r²SCAN gives orthorhombic NiSi (space group Pmmn, #59) a lattice vibrational entropy at 50 K of 2.0 J/(mol K), a lattice vibrational entropy at 100 K of 10.4 J/(mol K), a lattice vibrational entropy at 200 K of 30.8 J/(mol K), a lattice vibrational entropy at 298 K of 47.2 J/(mol K), a lattice vibrational entropy at 600 K of 79.6 J/(mol K) and a lattice vibrational entropy at 1000 K of 104.6 J/(mol K). In the lab, NiSi (Pnma) shows a standard entropy of 47.58 J/(mol K) (298.15 K, adiabatic calorimetry). r²SCAN gives monoclinic Ca5MnP4 (space group Cm, #8) a lattice vibrational entropy at 50 K of 25 J/(mol K), a lattice vibrational entropy at 100 K of 92 J/(mol K), a lattice vibrational entropy at 200 K of 217 J/(mol K), a lattice vibrational entropy at 298 K of 305 J/(mol K), a lattice vibrational entropy at 600 K of 472 J/(mol K) and a lattice vibrational entropy at 1000 K of 598 J/(mol K). r²SCAN+U predicts that Mn2Sc2O7 (space group Fd-3m) has a lattice vibrational entropy at 50 K of 8 J/(mol K), a lattice vibrational entropy at 100 K of 35 J/(mol K), a lattice vibrational entropy at 200 K of 108 J/(mol K), a lattice vibrational entropy at 298 K of 178 J/(mol K), a lattice vibrational entropy at 600 K of 338 J/(mol K) and a lattice vibrational entropy at 1000 K of 470 J/(mol K). r²SCAN+U gives tetragonal CrSnSbO6 (space group P42nm, #102) a lattice vibrational entropy at 50 K of 4.5 J/(mol K), a lattice vibrational entropy at 100 K of 26.1 J/(mol K), a lattice vibrational entropy at 200 K of 85.5 J/(mol K), a lattice vibrational entropy at 298 K of 141.3 J/(mol K), a lattice vibrational entropy at 600 K of 271.8 J/(mol K) and a lattice vibrational entropy at 1000 K of 378.9 J/(mol K). r²SCAN predicts that LiHSeO3 (space group P212121) has a lattice vibrational entropy at 50 K of 13.2 J/(mol K), a lattice vibrational entropy at 100 K of 36.0 J/(mol K), a lattice vibrational entropy at 200 K of 76.8 J/(mol K), a lattice vibrational entropy at 298 K of 111.0 J/(mol K), a lattice vibrational entropy at 600 K of 189.6 J/(mol K) and a lattice vibrational entropy at 1000 K of 256.2 J/(mol K). r²SCAN predicts that pyrope garnet Mg3Al2Si3O12 has a lattice vibrational entropy at 50 K of 8 J/(mol K), a lattice vibrational entropy at 100 K of 44 J/(mol K), a lattice vibrational entropy at 200 K of 156 J/(mol K), a lattice vibrational entropy at 298 K of 268 J/(mol K), a lattice vibrational entropy at 600 K of 540 J/(mol K) and a lattice vibrational entropy at 1000 K of 774 J/(mol K). As measured, it has a standard entropy of 266.4 J/(mol K) (298.15 K, evaluated table of thermochemical data). r²SCAN predicts that tetragonal Zr2Pd2InBi (space group I-42d, #122) has a lattice vibrational entropy at 50 K of 23.4 J/(mol K), a lattice vibrational entropy at 100 K of 78.6 J/(mol K), a lattice vibrational entropy at 200 K of 164.4 J/(mol K), a lattice vibrational entropy at 298 K of 220.8 J/(mol K), a lattice vibrational entropy at 600 K of 322.8 J/(mol K) and a lattice vibrational entropy at 1000 K of 399.0 J/(mol K). r²SCAN gives orthorhombic Gd7YO12 (space group I212121, #24) a lattice vibrational entropy at 50 K of 34 J/(mol K), a lattice vibrational entropy at 100 K of 120 J/(mol K), a lattice vibrational entropy at 200 K of 306 J/(mol K), a lattice vibrational entropy at 298 K of 458 J/(mol K), a lattice vibrational entropy at 600 K of 774 J/(mol K) and a lattice vibrational entropy at 1000 K of 1020 J/(mol K). r²SCAN predicts that triclinic CaBiO(PO4) (space group P-1, #2) has a lattice vibrational entropy at 50 K of 15.2 J/(mol K), a lattice vibrational entropy at 100 K of 48.8 J/(mol K), a lattice vibrational entropy at 200 K of 112.0 J/(mol K), a lattice vibrational entropy at 298 K of 164.0 J/(mol K), a lattice vibrational entropy at 600 K of 277.6 J/(mol K) and a lattice vibrational entropy at 1000 K of 372.8 J/(mol K). r²SCAN gives tetragonal BaLa2ZnS5 (space group I4/mcm, #140) a lattice vibrational entropy at 50 K of 38.7 J/(mol K), a lattice vibrational entropy at 100 K of 116.1 J/(mol K), a lattice vibrational entropy at 200 K of 236.7 J/(mol K), a lattice vibrational entropy at 298 K of 317.7 J/(mol K), a lattice vibrational entropy at 600 K of 469.8 J/(mol K) and a lattice vibrational entropy at 1000 K of 583.2 J/(mol K). r²SCAN+rVV10 predicts that monoclinic Ag2HgGeTe2Se2 (space group C2, #5) has a lattice vibrational entropy at 50 K of 94.4 J/(mol K), a lattice vibrational entropy at 100 K of 184.0 J/(mol K), a lattice vibrational entropy at 200 K of 304.0 J/(mol K), a lattice vibrational entropy at 298 K of 380.0 J/(mol K), a lattice vibrational entropy at 600 K of 517.6 J/(mol K) and a lattice vibrational entropy at 1000 K of 618.4 J/(mol K). r²SCAN predicts that monoclinic In2F3 (space group C2/m, #12) has a lattice vibrational entropy at 50 K of 26.5 J/(mol K), a lattice vibrational entropy at 100 K of 66.5 J/(mol K), a lattice vibrational entropy at 200 K of 129.5 J/(mol K), a lattice vibrational entropy at 298 K of 174.0 J/(mol K), a lattice vibrational entropy at 600 K of 257.0 J/(mol K) and a lattice vibrational entropy at 1000 K of 320.0 J/(mol K). r²SCAN predicts that tetragonal AgCuVO4 (space group I-4, #82) has a lattice vibrational entropy at 50 K of 23.1 J/(mol K), a lattice vibrational entropy at 100 K of 61.6 J/(mol K), a lattice vibrational entropy at 200 K of 126.7 J/(mol K), a lattice vibrational entropy at 298 K of 177.1 J/(mol K), a lattice vibrational entropy at 600 K of 282.1 J/(mol K) and a lattice vibrational entropy at 1000 K of 367.5 J/(mol K). r²SCAN gives SnGe4O9 (space group C2) a lattice vibrational entropy at 50 K of 24 J/(mol K), a lattice vibrational entropy at 100 K of 74 J/(mol K), a lattice vibrational entropy at 200 K of 181 J/(mol K), a lattice vibrational entropy at 298 K of 272 J/(mol K), a lattice vibrational entropy at 600 K of 473 J/(mol K) and a lattice vibrational entropy at 1000 K of 641 J/(mol K). r²SCAN+U gives monoclinic RbNa7Co2O6 (space group C2/m, #12) a lattice vibrational entropy at 50 K of 40 J/(mol K), a lattice vibrational entropy at 100 K of 131 J/(mol K), a lattice vibrational entropy at 200 K of 302 J/(mol K), a lattice vibrational entropy at 298 K of 432 J/(mol K), a lattice vibrational entropy at 600 K of 688 J/(mol K) and a lattice vibrational entropy at 1000 K of 888 J/(mol K). r²SCAN gives Sc2InSe4 (space group Cmcm) a lattice vibrational entropy at 50 K of 42.0 J/(mol K), a lattice vibrational entropy at 100 K of 109.2 J/(mol K), a lattice vibrational entropy at 200 K of 209.3 J/(mol K), a lattice vibrational entropy at 298 K of 274.4 J/(mol K), a lattice vibrational entropy at 600 K of 394.1 J/(mol K) and a lattice vibrational entropy at 1000 K of 482.3 J/(mol K). r²SCAN gives sanguite (KCuCl3) a lattice vibrational entropy at 50 K of 29.0 J/(mol K), a lattice vibrational entropy at 100 K of 75.5 J/(mol K), a lattice vibrational entropy at 200 K of 145.0 J/(mol K), a lattice vibrational entropy at 298 K of 191.0 J/(mol K), a lattice vibrational entropy at 600 K of 276.0 J/(mol K) and a lattice vibrational entropy at 1000 K of 339.0 J/(mol K). r²SCAN+rVV10 predicts that rhombohedral MgCd4Te5 (space group R3m, #160) has a lattice vibrational entropy at 50 K of 103 J/(mol K), a lattice vibrational entropy at 100 K of 215 J/(mol K), a lattice vibrational entropy at 200 K of 366 J/(mol K), a lattice vibrational entropy at 298 K of 461 J/(mol K), a lattice vibrational entropy at 600 K of 632 J/(mol K) and a lattice vibrational entropy at 1000 K of 759 J/(mol K). r²SCAN+U predicts that tetragonal Sr2NiWO6 (space group I4/m, #87) has a lattice vibrational entropy at 50 K of 18 J/(mol K), a lattice vibrational entropy at 100 K of 64 J/(mol K), a lattice vibrational entropy at 200 K of 155 J/(mol K), a lattice vibrational entropy at 298 K of 228 J/(mol K), a lattice vibrational entropy at 600 K of 381 J/(mol K) and a lattice vibrational entropy at 1000 K of 503 J/(mol K). r²SCAN gives orthorhombic Ba3Al2Si2 (space group Immm, #71) a lattice vibrational entropy at 50 K of 39.2 J/(mol K), a lattice vibrational entropy at 100 K of 103.6 J/(mol K), a lattice vibrational entropy at 200 K of 198.8 J/(mol K), a lattice vibrational entropy at 298 K of 262.5 J/(mol K), a lattice vibrational entropy at 600 K of 380.8 J/(mol K) and a lattice vibrational entropy at 1000 K of 469.0 J/(mol K). r²SCAN gives cubic Laves phase NbCo2 a lattice vibrational entropy at 50 K of 5.4 J/(mol K), a lattice vibrational entropy at 100 K of 24.0 J/(mol K), a lattice vibrational entropy at 200 K of 60.9 J/(mol K), a lattice vibrational entropy at 298 K of 87.3 J/(mol K), a lattice vibrational entropy at 600 K of 137.4 J/(mol K) and a lattice vibrational entropy at 1000 K of 175.2 J/(mol K). As measured, it has a standard entropy of 22 cal/(mol K) (298 K). r²SCAN predicts that trigonal SrGeIrO6 (space group P-31c, #163) has a lattice vibrational entropy at 50 K of 14.4 J/(mol K), a lattice vibrational entropy at 100 K of 46.8 J/(mol K), a lattice vibrational entropy at 200 K of 114.3 J/(mol K), a lattice vibrational entropy at 298 K of 173.7 J/(mol K), a lattice vibrational entropy at 600 K of 306.0 J/(mol K) and a lattice vibrational entropy at 1000 K of 414.9 J/(mol K). r²SCAN+rVV10 gives Te2Se (space group P63mc) a lattice vibrational entropy at 50 K of 27.3 J/(mol K), a lattice vibrational entropy at 100 K of 64.2 J/(mol K), a lattice vibrational entropy at 200 K of 111.0 J/(mol K), a lattice vibrational entropy at 298 K of 140.1 J/(mol K), a lattice vibrational entropy at 600 K of 191.7 J/(mol K) and a lattice vibrational entropy at 1000 K of 229.8 J/(mol K). r²SCAN gives BiZn2SbO6 (space group R3) a lattice vibrational entropy at 50 K of 25 J/(mol K), a lattice vibrational entropy at 100 K of 73 J/(mol K), a lattice vibrational entropy at 200 K of 162 J/(mol K), a lattice vibrational entropy at 298 K of 234 J/(mol K), a lattice vibrational entropy at 600 K of 388 J/(mol K) and a lattice vibrational entropy at 1000 K of 510 J/(mol K). r²SCAN gives monoclinic Ca2HfTiO6 (space group P21/c, #14) a lattice vibrational entropy at 50 K of 9 J/(mol K), a lattice vibrational entropy at 100 K of 44 J/(mol K), a lattice vibrational entropy at 200 K of 126 J/(mol K), a lattice vibrational entropy at 298 K of 198 J/(mol K), a lattice vibrational entropy at 600 K of 351 J/(mol K) and a lattice vibrational entropy at 1000 K of 473 J/(mol K). r²SCAN+rVV10 predicts that Hg3CdTe4 (space group Pmn21) has a lattice vibrational entropy at 50 K of 119.2 J/(mol K), a lattice vibrational entropy at 100 K of 221.6 J/(mol K), a lattice vibrational entropy at 200 K of 348.0 J/(mol K), a lattice vibrational entropy at 298 K of 425.6 J/(mol K), a lattice vibrational entropy at 600 K of 563.2 J/(mol K) and a lattice vibrational entropy at 1000 K of 664.8 J/(mol K). r²SCAN predicts that tetragonal La2CuN2F2 (space group I4/mmm, #139) has a lattice vibrational entropy at 50 K of 14.0 J/(mol K), a lattice vibrational entropy at 100 K of 51.8 J/(mol K), a lattice vibrational entropy at 200 K of 128.1 J/(mol K), a lattice vibrational entropy at 298 K of 186.2 J/(mol K), a lattice vibrational entropy at 600 K of 299.6 J/(mol K) and a lattice vibrational entropy at 1000 K of 387.1 J/(mol K). r²SCAN gives trigonal BaAl2Ti2O8 (space group P-3, #147) a lattice vibrational entropy at 50 K of 25 J/(mol K), a lattice vibrational entropy at 100 K of 75 J/(mol K), a lattice vibrational entropy at 200 K of 174 J/(mol K), a lattice vibrational entropy at 298 K of 256 J/(mol K), a lattice vibrational entropy at 600 K of 441 J/(mol K) and a lattice vibrational entropy at 1000 K of 595 J/(mol K). r²SCAN gives In(IO3)3 (space group P63) a lattice vibrational entropy at 50 K of 44 J/(mol K), a lattice vibrational entropy at 100 K of 113 J/(mol K), a lattice vibrational entropy at 200 K of 231 J/(mol K), a lattice vibrational entropy at 298 K of 322 J/(mol K), a lattice vibrational entropy at 600 K of 517 J/(mol K) and a lattice vibrational entropy at 1000 K of 675 J/(mol K). r²SCAN predicts that NaGeTaO5 (space group C2/c) has a lattice vibrational entropy at 50 K of 14.4 J/(mol K), a lattice vibrational entropy at 100 K of 47.2 J/(mol K), a lattice vibrational entropy at 200 K of 112.8 J/(mol K), a lattice vibrational entropy at 298 K of 167.2 J/(mol K), a lattice vibrational entropy at 600 K of 285.6 J/(mol K) and a lattice vibrational entropy at 1000 K of 381.6 J/(mol K). r²SCAN gives monoclinic SrGeV2O8 (space group C2/c, #15) a lattice vibrational entropy at 50 K of 16 J/(mol K), a lattice vibrational entropy at 100 K of 58 J/(mol K), a lattice vibrational entropy at 200 K of 149 J/(mol K), a lattice vibrational entropy at 298 K of 226 J/(mol K), a lattice vibrational entropy at 600 K of 397 J/(mol K) and a lattice vibrational entropy at 1000 K of 541 J/(mol K). r²SCAN predicts that SrIrP (space group P213) has a lattice vibrational entropy at 50 K of 12.6 J/(mol K), a lattice vibrational entropy at 100 K of 36.9 J/(mol K), a lattice vibrational entropy at 200 K of 75.0 J/(mol K), a lattice vibrational entropy at 298 K of 101.1 J/(mol K), a lattice vibrational entropy at 600 K of 151.2 J/(mol K) and a lattice vibrational entropy at 1000 K of 188.7 J/(mol K).